r²SCAN gives Ca2Ru2As2N (C2/m) an energy above hull of 11 meV/atom, a cohesive energy of 4.70 eV/atom, a states at Fermi level of 0.46 per eV per atom, an unenhanced Sommerfeld coefficient of 7.56 mJ/(mol K²) and a density of 5.87 g/cm³.

PBEsol+DMFT predicts that CoPt2Ni (P2/m) has an electronic heat capacity coefficient γ of 111.52 mJ/(mol K²).

r²SCAN+rVV10 gives BaP (P-62m) a vibrational entropy (50 K) of 11.6 J/(mol K), a vibrational entropy (100 K) of 31.0 J/(mol K), a vibrational entropy (200 K) of 59.0 J/(mol K), a vibrational entropy (298 K) of 77.4 J/(mol K), a vibrational entropy (600 K) of 111.2 J/(mol K) and a vibrational entropy (1000 K) of 136.4 J/(mol K).

r²SCAN predicts that Sr2Pd2In (C2/c) has a vibrational entropy (50 K) of 36.5 J/(mol K), a vibrational entropy (100 K) of 97.5 J/(mol K), a vibrational entropy (200 K) of 175.5 J/(mol K), a vibrational entropy (298 K) of 224.0 J/(mol K), a vibrational entropy (600 K) of 310.0 J/(mol K) and a vibrational entropy (1000 K) of 373.5 J/(mol K).

PET-OMAD-S (machine-learned potential) gives RuGa2 (Fddd) a lowest optical phonon at the zone centre (negative if imaginary) of 73.08 cm⁻¹, a mean linear thermal expansion coefficient at 300 K of 11.52 10⁻⁶/K, a mean Grüneisen parameter at 300 K of 1.996, a heat capacity at constant pressure at 300 K of 71.70 J/(mol K) and an entropy at 298.15 K of 93.84 J/(mol K). In experiments on it, the heat capacity is 72.15 J/(mol K) (polycrystal, 300 K, laser flash).

r²SCAN gives Pt5AgGe (P4/mmm) an energy above hull of 46 meV/atom, a cohesive energy of 5.18 eV/atom, a states at Fermi level of 0.67 per eV per atom, an unenhanced Sommerfeld coefficient of 11.06 mJ/(mol K²), a density of 17.02 g/cm³ and a formation energy with spin-orbit coupling of -0.131 eV/atom.

r²SCAN+rVV10, harmonic gives BaSnSb2 (Pnma) (element: Sn) a ratio of the lowest phonon gap's upper edge to its lower (1 if there is no gap) by r2SCAN of 1, a zero-point energy by r2SCAN of 16.6 meV per atom, a vibrational entropy at 298 K by r2SCAN of 198.0 J/(mol K), a mean frequency of Sn's vibrations by r2SCAN of 101 cm⁻¹, a mean force constant of Sn by r2SCAN of 84 N/m and a root-mean-square displacement of Sn along one axis at 0 K by r2SCAN of 0.0432 Å.

r²SCAN gives BaPd4As3 (P4/mmm) an energy above hull of 67 meV/atom, a cohesive energy of 4.01 eV/atom, a states at Fermi level of 0.53 per eV per atom, an unenhanced Sommerfeld coefficient of 9.92 mJ/(mol K²) and a density of 7.97 g/cm³.

r²SCAN predicts that EuCu5In (R-3m) has an energy above hull of 6 meV/atom, a cohesive energy of 3.62 eV/atom, a states at Fermi level of 0.45 per eV per atom, an unenhanced Sommerfeld coefficient of 7.49 mJ/(mol K²) and a density of 8.76 g/cm³.

PBEsol+DMFT gives Ta2V4N3 (C2/m) an electronic heat capacity coefficient γ of 14.589 mJ/(mol K²).

r²SCAN gives YScCuIn (F-43m) an energy above hull of 104 meV/atom, a cohesive energy of 3.97 eV/atom, a states at Fermi level of 0.61 per eV per atom, an unenhanced Sommerfeld coefficient of 5.80 mJ/(mol K²) and a density of 5.88 g/cm³.

r²SCAN predicts that Y2RhIrGa2 (Pmc2_1) has an energy above hull of 0.0 meV/atom, a cohesive energy of 5.36 eV/atom, a states at Fermi level of 0.66 per eV per atom, an unenhanced Sommerfeld coefficient of 9.30 mJ/(mol K²), a density of 8.93 g/cm³ and a formation energy with spin-orbit coupling of -0.940 eV/atom.

PBEsol+DMFT predicts that Ca3Cu2O5 (Immm) (remark: doubtful: the run may have ended in a false, metastable or unconverged electronic or spin state) has an electronic heat capacity coefficient γ of 31.32 mJ/(mol K²).

PET-MAD, harmonic, at constant volume, on a structure that the potential relaxed and DFT didn't predicts that AgAsSe3 (Cmce) has a harmonic heat capacity at 298 K by a learned potential of 120.0 J/(mol K).

r²SCAN predicts that FeNi (P-3m1) has an energy above hull of 127 meV/atom, a cohesive energy of 4.64 eV/atom, a states at Fermi level of 0.82 per eV per atom, an unenhanced Sommerfeld coefficient of 3.84 mJ/(mol K²) and a density of 8.49 g/cm³. In experiments on FeNi (tetrataenite, P4/mmm), the density is 8.28 g/cm³.

r²SCAN predicts that amorphous Co85B15 (remark: a learned potential made the glass) has a vibrational entropy at 300 K of 3.20 k_B per atom and a zero-point energy of 45.1 meV/atom.

r²SCAN gives Pt2AgAu (P4mm) an energy above hull of 41 meV/atom, a cohesive energy of 4.42 eV/atom, a states at Fermi level of 0.78 per eV per atom, an unenhanced Sommerfeld coefficient of 7.36 mJ/(mol K²), a density of 17.77 g/cm³ and a formation energy with spin-orbit coupling of -0.010 eV/atom.

r²SCAN gives Sr2Al3Si (Pmm2) an energy above hull of 13 meV/atom, a cohesive energy of 3.55 eV/atom, a states at Fermi level of 0.31 per eV per atom, an unenhanced Sommerfeld coefficient of 4.44 mJ/(mol K²) and a density of 2.95 g/cm³.

r²SCAN gives InGa (C2/m) a cohesive energy of 2.56 eV/atom, a states at Fermi level of 0.40 per eV per atom, an unenhanced Sommerfeld coefficient of 1.88 mJ/(mol K²) and a density of 6.77 g/cm³.

PBEsol+DMFT predicts that Zr2VB4 (Immm) (-2.4% biaxial strain in the (001) plane) has an electronic heat capacity coefficient γ of 6.594 mJ/(mol K²).

r²SCAN gives Zr4FePt (I422) an energy above hull of 60 meV/atom, a cohesive energy of 5.93 eV/atom, a states at Fermi level of 0.99 per eV per atom, an unenhanced Sommerfeld coefficient of 14.04 mJ/(mol K²), a density of 8.59 g/cm³ and a formation energy with spin-orbit coupling of -0.417 eV/atom.

r²SCAN gives MgNi6Si6 (P6/mmm) an energy above hull of 65 meV/atom, a cohesive energy of 4.83 eV/atom, a states at Fermi level of 0.36 per eV per atom, an unenhanced Sommerfeld coefficient of 10.9 mJ/(mol K²) and a density of 5.84 g/cm³.

r²SCAN predicts that EuHgPb (P6_3mc) has an energy above hull of 0.0 meV/atom, a cohesive energy of 2.41 eV/atom, a states at Fermi level of 0.17 per eV per atom, an unenhanced Sommerfeld coefficient of 1.23 mJ/(mol K²), a density of 10.62 g/cm³ and a formation energy with spin-orbit coupling of -0.626 eV/atom.

r²SCAN gives Y3Ge2S (Immm) an energy above hull of 63 meV/atom, a cohesive energy of 5.26 eV/atom, a states at Fermi level of 0.41 per eV per atom, an unenhanced Sommerfeld coefficient of 5.82 mJ/(mol K²) and a density of 5.11 g/cm³.